First-principles data

Crystal  Space group  Method  Result  experiment
CsPuVCl6 (cesium plutonium vanadium chloride)  P312  r2SCAN+U+rVV10  electron DOS mass mde 13 mₑ; CB effective density of states at 300 K 1.2e+21 cm^-3; separation between the lowest conduction band and the next one of the same spin 0.01 eV; absolute energy difference between the majority- and minority-spin conduction band edges 1.62 eV; effective hole mass for density of states calculations 22 mₑ; Nv at 300 K 2.6e+21 cm^-3  -
Rb2Ca(SeO3)2  R-3m  r²SCAN  electron DOS mass mde 7.7 mₑ; CB effective density of states at 300 K 5.4e+20 cm^-3; energy offset of the second conduction band from the first 0.26 eV; mh 5.2 mₑ; effective hole mass for density of states calculations 14 mₑ; Nv at 300 K 1.3e+21 cm^-3  -
InGaZrBr6 (indium gallium zirconium bromide)  P-31c  r2SCAN+rVV10  electron DOS mass mde 5.6 mₑ; CB effective density of states at 300 K 3.3e+20 cm^-3; energy offset of the second conduction band from the first 0.00 eV; mh 1.0 mₑ; effective hole mass for density of states calculations 1.3 mₑ; Nv at 300 K 3.6e+19 cm^-3  -
alpha-cobalt pyrophosphate  -  r2SCAN+U  electron DOS mass mde 21 mₑ; CB effective density of states at 300 K 2.4e+21 cm^-3; separation between the lowest conduction band and the next one of the same spin 0.00 eV; mh 14 mₑ; effective hole mass for density of states calculations 8.6 mₑ; Nv at 300 K 6.3e+20 cm^-3  -
O3-sodium cobalt oxide  R-3m  r2SCAN+U  electron DOS mass mde 4.4 mₑ; CB effective density of states at 300 K 2.3e+20 cm^-3; energy offset of the second conduction band from the first 0.68 eV; mh 3.2 mₑ; effective hole mass for density of states calculations 11 mₑ; Nv at 300 K 8.8e+20 cm^-3  -
Pb2MgNpO8 (lead magnesium neptunium oxide)  Cmmm  r²SCAN  electron DOS mass mde 3.2 mₑ; CB effective density of states at 300 K 1.5e+20 cm^-3; separation between the lowest conduction band and the next one of the same spin 0.01 eV; effective hole mass for density of states calculations 26 mₑ; Nv at 300 K 3.4e+21 cm^-3; energy offset ΔE to the next same-spin valence band 0.50 eV  -
K3NaTe2O8  P-3m1  r²SCAN  electron DOS mass mde 0.58 mₑ; CB effective density of states at 300 K 1.1e+19 cm^-3; energy offset of the second conduction band from the first 1.09 eV; mh 4.0 mₑ; effective hole mass for density of states calculations 5.5 mₑ; Nv at 300 K 3.2e+20 cm^-3  -
K4Ge2O[B4O8(OH)]2  C2/c  r²SCAN  electron DOS mass mde 0.76 mₑ; CB effective density of states at 300 K 1.7e+19 cm^-3; energy offset of the second conduction band from the first 0.05 eV; mh 23 mₑ; effective hole mass for density of states calculations 15 mₑ; Nv at 300 K 1.5e+21 cm^-3  -
Rb3I2Br  Immm  r2SCAN+rVV10  electron DOS mass mde 0.35 mₑ; CB effective density of states at 300 K 5.3e+18 cm^-3; energy offset of the second conduction band from the first 1.54 eV; mh 2.4 mₑ; effective hole mass for density of states calculations 2.8 mₑ; Nv at 300 K 1.2e+20 cm^-3  -
Ba2Te3 (barium telluride)  P-1  r2SCAN+rVV10  electron DOS mass mde 1.2 mₑ; CB effective density of states at 300 K 3.5e+19 cm^-3; energy offset of the second conduction band from the first 1.35 eV; mh 0.77 mₑ; effective hole mass for density of states calculations 1.4 mₑ; Nv at 300 K 4.3e+19 cm^-3  -
cesium metaphosphate  Pnma  r²SCAN  electron DOS mass mde 0.48 mₑ; CB effective density of states at 300 K 8.4e+18 cm^-3; energy offset of the second conduction band from the first 0.97 eV; mh 7.8 mₑ; effective hole mass for density of states calculations 9.4 mₑ; Nv at 300 K 7.2e+20 cm^-3  -
glaserite-type Tl2MoO4  P-3m1  r²SCAN  electron DOS mass mde 5.6 mₑ; CB effective density of states at 300 K 3.3e+20 cm^-3; energy offset of the second conduction band from the first 0.14 eV; mh 2.1 mₑ; effective hole mass for density of states calculations 4.1 mₑ; Nv at 300 K 2.1e+20 cm^-3  -
C4H5N2SCl  Cmcm  r2SCAN+rVV10  electron DOS mass mde 4.3 mₑ; CB effective density of states at 300 K 2.2e+20 cm^-3; energy offset of the second conduction band from the first 0.20 eV; mh 3.1 mₑ; effective hole mass for density of states calculations 5.0 mₑ; Nv at 300 K 2.8e+20 cm^-3  -
BaCaCdBr6 (barium calcium cadmium bromide)  P-31c  r2SCAN+rVV10  electron DOS mass mde 0.53 mₑ; CB effective density of states at 300 K 9.7e+18 cm^-3; energy offset of the second conduction band from the first 0.25 eV; mh 7.6 mₑ; effective hole mass for density of states calculations 16 mₑ; Nv at 300 K 1.5e+21 cm^-3  -
Rb2YBiO4 (rubidium yttrium bismuth oxide)  P2/m  r²SCAN  electron DOS mass mde 1.1 mₑ; CB effective density of states at 300 K 3.1e+19 cm^-3; energy offset of the second conduction band from the first 1.48 eV; mh 0.95 mₑ; effective hole mass for density of states calculations 1.1 mₑ; Nv at 300 K 3.1e+19 cm^-3  -
Hf2ZrNi4Sb4  I-42m  r²SCAN  electron DOS mass mde 2.2 mₑ; CB effective density of states at 300 K 8e+19 cm^-3; energy offset of the second conduction band from the first 0.00 eV; mh 0.73 mₑ; effective hole mass for density of states calculations 2.5 mₑ; Nv at 300 K 1e+20 cm^-3  -
Ba4SmRu3O12 (barium samarium ruthenium oxide)  Cm  r²SCAN  electron DOS mass mde 3.9 mₑ; CB effective density of states at 300 K 1.9e+20 cm^-3; separation between the lowest conduction band and the next one of the same spin 0.03 eV; mh 13 mₑ; effective hole mass for density of states calculations 6.6 mₑ; Nv at 300 K 4.2e+20 cm^-3  -
C10H6Cl2N2O2  P21/c  r2SCAN+rVV10  electron DOS mass mde 2.6 mₑ; CB effective density of states at 300 K 1.1e+20 cm^-3; energy offset of the second conduction band from the first 0.00 eV; mh 3.0 mₑ; effective hole mass for density of states calculations 5.3 mₑ; Nv at 300 K 3.1e+20 cm^-3  -
C12H22Cl2CoN2O12  P-1  r2SCAN+U+rVV10  electron DOS mass mde 14 mₑ; CB effective density of states at 300 K 1.3e+21 cm^-3; separation between the lowest conduction band and the next one of the same spin 0.00 eV; absolute energy difference between the majority- and minority-spin conduction band edges 0.00 eV; mh 50 mₑ; effective hole mass for density of states calculations 11 mₑ  -
2H-molybdenum disulfide  P6_3/mmc  r2SCAN+rVV10  electron DOS mass mde 2.4 mₑ; CB effective density of states at 300 K 9.5e+19 cm^-3; energy offset of the second conduction band from the first 0.00 eV; mh 0.75 mₑ; effective hole mass for density of states calculations 0.76 mₑ; Nv at 300 K 1.7e+19 cm^-3  hole mass 0.8 m_e (2H, in the basal plane, 20 K, ARPES)
Cs3Pm3PaS8  R-3m  r2SCAN+rVV10  electron DOS mass mde 0.41 mₑ; CB effective density of states at 300 K 6.6e+18 cm^-3; separation between the lowest conduction band and the next one of the same spin 0.27 eV; absolute energy difference between the majority- and minority-spin conduction band edges 0.07 eV; effective hole mass for density of states calculations 8.3 mₑ; Nv at 300 K 6e+20 cm^-3  -
Na2Cd3(P2O7)2  P-1  r²SCAN  electron DOS mass mde 0.47 mₑ; CB effective density of states at 300 K 8.1e+18 cm^-3; energy offset of the second conduction band from the first 2.10 eV; mh 7.6 mₑ; effective hole mass for density of states calculations 7.7 mₑ; Nv at 300 K 5.4e+20 cm^-3  -
ZnFe2Cl8 (zinc iron chloride)  C2/m  r2SCAN+U+rVV10  electron DOS mass mde 16 mₑ; CB effective density of states at 300 K 1.7e+21 cm^-3; separation between the lowest conduction band and the next one of the same spin 0.00 eV; mh 4.0 mₑ; effective hole mass for density of states calculations 5.7 mₑ; Nv at 300 K 3.5e+20 cm^-3  -
C8H20Cl4O6Tc  Fdd2  r2SCAN+rVV10  electron DOS mass mde 16 mₑ; CB effective density of states at 300 K 1.6e+21 cm^-3; separation between the lowest conduction band and the next one of the same spin 0.00 eV; absolute energy difference between the majority- and minority-spin conduction band edges 1.07 eV; mh 12 mₑ; effective hole mass for density of states calculations 7.0 mₑ  -
Li2Tl2GeTe4  Fmm2  r2SCAN+rVV10  electron DOS mass mde 0.60 mₑ; CB effective density of states at 300 K 1.2e+19 cm^-3; energy offset of the second conduction band from the first 0.58 eV; mh 0.51 mₑ; effective hole mass for density of states calculations 0.74 mₑ; Nv at 300 K 1.6e+19 cm^-3  -
Fr2H2Po  C2/c  r2SCAN+rVV10  electron DOS mass mde 1.8 mₑ; CB effective density of states at 300 K 5.9e+19 cm^-3; energy offset of the second conduction band from the first 0.59 eV; mh 2.4 mₑ; effective hole mass for density of states calculations 8.1 mₑ; Nv at 300 K 5.8e+20 cm^-3  -
C10H8Cl2O4  P-1  r2SCAN+rVV10  electron DOS mass mde 9.2 mₑ; CB effective density of states at 300 K 7e+20 cm^-3; energy offset of the second conduction band from the first 0.11 eV; mh 9.6 mₑ; effective hole mass for density of states calculations 8.5 mₑ; Nv at 300 K 6.2e+20 cm^-3  -
RaZrV2O8  P-3m1  r²SCAN  electron DOS mass mde 2.2 mₑ; CB effective density of states at 300 K 8.4e+19 cm^-3; energy offset of the second conduction band from the first 0.00 eV; mh 2.3 mₑ; effective hole mass for density of states calculations 4.0 mₑ; Nv at 300 K 2e+20 cm^-3  -
Cs2PdTeO6  P-3m1  r²SCAN  electron DOS mass mde 11 mₑ; CB effective density of states at 300 K 8.9e+20 cm^-3; energy offset of the second conduction band from the first 0.00 eV; mh 8.6 mₑ; effective hole mass for density of states calculations 8.6 mₑ; Nv at 300 K 6.4e+20 cm^-3  -
PdGaCrO6 (palladium gallium chromium oxide)  P4_2nm  r²SCAN  electron DOS mass mde 1.5 mₑ; CB effective density of states at 300 K 4.8e+19 cm^-3; separation between the lowest conduction band and the next one of the same spin 0.78 eV; mh 1.4 mₑ; effective hole mass for density of states calculations 3.3 mₑ; Nv at 300 K 1.5e+20 cm^-3  -
C6H18Si2Te  C2/c  r2SCAN+rVV10  electron DOS mass mde 1.9 mₑ; CB effective density of states at 300 K 6.5e+19 cm^-3; energy offset of the second conduction band from the first 0.00 eV; mh 4.0 mₑ; effective hole mass for density of states calculations 3.9 mₑ; Nv at 300 K 1.9e+20 cm^-3  -
BaPbTeO6  P312  r²SCAN  electron DOS mass mde 0.50 mₑ; CB effective density of states at 300 K 8.9e+18 cm^-3; energy offset of the second conduction band from the first 2.65 eV; mh 7.4 mₑ; effective hole mass for density of states calculations 15 mₑ; Nv at 300 K 1.5e+21 cm^-3  -